{"formula": "RbNaSe (rubidium sodium selenide)", "sg": "P4/nmm", "xc": "PET-OMat-S (machine-learned potential)", "remark": "without LO-TO splitting", "highest optical phonon frequency at Γ [cm⁻¹]": 189}
{"formula": "amorphous Ag21Sb7S72", "xc": "r²SCAN+rVV10", "remark": "a learned potential made the glass; this method failed its lab check; its conductivities tend to be low", "Allen-Feldman thermal conductivity at 300 K [W/(m·K)]": 0.202, "thermal diffusivity α at 300 K [mm²/s]": 0.123}
{"formula": "PdS (palladium sulfide)", "sg": "P42/mmc", "case": "(101)-oriented surface, 15.1 Å thick film", "xc": "TASK", "computed direct gap E_g,dir [eV]": 0.258, "experimental value": "PdS (P42/m): band gap 1.6 eV (approximate, n-type)"}
{"formula": "chalcopyrite CdSnP2", "sg": "I-42d", "case": "substitutional Br impurity at the P site, substituted fraction x = 1/16", "xc": "vdW-DF-C09", "computed largest energy gap near the Fermi level [eV]": 0.233, "computed ε(lowest unoccupied) − ε(highest occupied) [eV]": 0.233, "experimental value": "undoped CdSnP2 (I-42d): band gap 1.17 eV"}
{"formula": "Zn3SeTe2", "sg": "I-4m2", "xc": "PBEsol", "conduction-band effective mass [m_0]": 0.08}
{"formula": "KLi2NbSe4 (potassium lithium niobium selenide)", "sg": "I-42m", "xc": "r²SCAN", "r2SCAN band gap without spin-orbit coupling [eV]": 1.83}
{"formula": "AgPd2F11 (silver palladium fluoride)", "sg": "Ibam", "xc": "r²SCAN+rVV10", "conduction-band effective mass [m_0]": 13.00}
{"formula": "Au3Ag3Al2", "sg": "P-62m", "xc": "PBEsol", "remark": "without LO-TO splitting", "highest optical phonon frequency at Γ [cm⁻¹]": 283}
{"formula": "CrPHS", "sg": "R3m", "xc": "r²SCAN+rVV10", "effective mass of conduction electrons within the a–b plane [m_0]": 0.80}
{"formula": "Ba2SrIn2As4", "sg": "C2/m", "case": "at 300 K", "xc": "r²SCAN+rVV10", "3rd-order/2nd-order force ratio in percent for thermal displacements with classical statistics": 21, "percentage share of four-phonon interactions in the scattering of heat-conducting phonons": 6, "percentage contribution of tunneling to thermal conductivity": 7}
{"formula": "Ra2PbThO6 (radium lead thorium oxide)", "sg": "R-3", "xc": "r²SCAN shifted to the HSE06 gap+SOC", "n_o(589 nm)": 2.13, "refractive index at 589 nm for light polarized along c": 2.12}
{"formula": "La-Pd-In compound LaPd2In", "sg": "P63/mmc", "xc": "r²SCAN", "shortest Pd–In bond length [Å]": 2.78, "shortest La–Pd bond length [Å]": 3.07}
{"formula": "Co2B", "sg": "I4/mcm", "case": "As substituting for Co, 1 in 16", "xc": "PBEsol+DMFT", "largest long-lived d-shell local moment in the paramagnetic state [Bohr magnetons]": 0.510, "instantaneous d-shell moment (maximum over sites) [Bohr magnetons]": 1.513}
{"formula": "Cu4Te2SeS", "sg": "I-42m", "xc": "r²SCAN", "zz component of the Cu electric-field-gradient tensor in its principal axis system [×10²¹ V/m²]": -4.12, "Cu-site field-gradient asymmetry parameter": 0.77, "magnitude of C_Q(Cu) [MHz]": 21.9, "highest-frequency Cu NQR line [MHz]": 12.0, "zz component of the Te electric-field-gradient tensor in its principal axis system [×10²¹ V/m²]": -16.4, "Te-site field-gradient asymmetry parameter": 0.00}
{"formula": "TlAgUTe3 (thallium silver uranium telluride)", "sg": "Cmcm", "xc": "r²SCAN+rVV10", "DOS(E_F) [per eV per atom]": 0.38}
{"formula": "La-Rh-Ag-In compound La3Rh2AgIn3", "sg": "P-62m", "xc": "r²SCAN", "450 nm reflectance [%]": 52, "550 nm reflectance [%]": 54, "633 nm reflectance [%]": 54, "650 nm reflectance [%]": 55}
{"formula": "Zr-Sn compound Zr5Sn3", "sg": "P63/mcm", "xc": "r²SCAN+SOC", "density of states within about 0.4 eV of the Fermi energy [states/eV per atom]": 0.584}
{"formula": "SrAl2PtO6", "sg": "R-3", "xc": "HSE06+BSE", "lowest direct exciton binding energy [eV]": 2.677, "energy of the first bright exciton [eV]": 3.896, "strong-absorption edge at α = 10 × 10⁴ cm⁻¹ [eV]": 3.919}
{"formula": "AuGeSiP3", "sg": "Cm", "case": "at a temperature of 600 K", "xc": "r²SCAN", "3rd-order/2nd-order force ratio in percent for thermal displacements with classical statistics": 25, "percentage share of four-phonon interactions in the scattering of heat-conducting phonons": 19, "percentage contribution of tunneling to thermal conductivity": 4}
{"formula": "film of C49 ZrSi2(010) on cubic ErAuSn(110)", "xc": "r²SCAN+rVV10", "shortest interatomic distance across the interface [Å]": 2.47, "interfacial dipole shift [eV]": 1.47}
{"formula": "Hg3ZrSe2Br6", "sg": "P21/c", "xc": "HSE06", "computed E_gap [eV]": 3.04}
{"formula": "Ba2B10O17", "sg": "P-1", "case": "holes", "xc": "HSE06+SOC", "remark": "The holes are so heavy that they may hop rather than move in bands, which the calculation assumes", "(S²σ/τ)_max at T = 300 K [×10¹⁰ W/(m K² s)]": 4.1, "(S²σ/τ)_max at T = 600 K [×10¹⁰ W/(m K² s)]": 4.6, "(S²σ/τ)_max at T = 900 K [×10¹⁰ W/(m K² s)]": 4.5}
{"formula": "CrCm2SbO7", "sg": "Imma", "xc": "r²SCAN+U", "Cr atomic magnetic moment μ(Cr) [Bohr magnetons]": 2.51}
{"formula": "Ba3CdTa2O9 (barium cadmium tantalum oxide)", "sg": "P-3m1", "case": "substitutional Ti impurity at the Ta site", "xc": "HSE06", "(+1/-1) defect level above the top of the valence band [eV]": 1.26, "(+1/-1) defect level below the bottom of the conduction band [eV]": 3.83}
{"formula": "Rb2USi4O12", "sg": "P-1", "xc": "r²SCAN", "computed minimum vertical band gap in the presence of SOC [eV]": 2.58}
{"formula": "BaGa2Te4", "sg": "P4/nbm", "xc": "PET-OMAD-S (machine-learned potential)", "remark": "without LO-TO splitting", "highest optical phonon frequency at Γ [cm⁻¹]": 223}
{"formula": "C4H5AgN4O3", "sg": "P21", "xc": "r²SCAN+rVV10", "effective electron mass at 4° to the c direction [m_0]": 1.7, "m_e* (4° from a*) [m_0]": 2.5, "effective electron mass in the b direction [m_0]": 13}
{"formula": "Sc2GaAl2N5 (scandium gallium aluminum nitride)", "sg": "R3m", "xc": "PET-OMAD-S (machine-learned potential)", "wavenumber of the lowest-lying optical phonon at the Brillouin zone centre (negative if imaginary) [cm⁻¹]": 111.7, "direction-averaged lattice contribution to the thermal conductivity at 300 K [W/(m·K)]": 9.364, "phonon thermal conductivity κ_ph in the plane normal to c at 300 K [W/(m·K)]": 11.13, "lattice contribution to the c-axis thermal conductivity at 300 K [W/(m·K)]": 5.833, "orientation-averaged phonon thermal conductivity at 300 K for isotopically pure material [W/(m·K)]": 9.392}
{"formula": "NbPdAs2 (niobium palladium arsenide)", "sg": "Pnma", "xc": "r²SCAN", "average partial charge on niobium by Bader partitioning [e]": 1.30, "average partial charge on palladium by Bader partitioning [e]": -0.21, "average partial charge on arsenic by Bader partitioning [e]": -0.55}
{"formula": "ZnInGaSe3S", "sg": "P1", "xc": "HSE06", "high-frequency dielectric constant": 6.12, "RI": 2.47, "Δn": 0.027, "normal-incidence reflectance below the band gap": 0.180, "electronic contribution to the polarizability [Å³ per formula unit]": 26.0}
{"formula": "KCuCdS2 (potassium copper cadmium sulfide)", "sg": "P2/c", "xc": "r²SCAN", "r2SCAN band gap without spin-orbit coupling [eV]": 2.45}
{"formula": "La3PbO2", "sg": "Fmmm", "xc": "LDA", "density of states within about 0.4 eV of the Fermi energy [states/eV per atom]": 0.481}